[lab-measured] Ni2MnSn (L2_1 Heusler, Fm-3m, Z = 4, 300 K, powder XRD): cell volume = 221.4 Å³, or 13.84 Å³ per atom
[lab-measured] NdPt2Ge2 (CeAl2Ga2 type, I4/mmm, Z = 2): cell volume = 189.3 Å³, or 18.93 Å³ per atom
[lab-measured] MoI3 (orthorhombic, dimerized chains, Pmmn, 16 atoms per cell, single crystal, 295 K, single-crystal x-ray diffraction): cell volume = 562 Å³, or 35.12 Å³ per atom
[lab-measured] MnFe2O4 (spinel, Fd-3m, Z = 8): cell volume = 618.5 Å³, or 11.04 Å³ per atom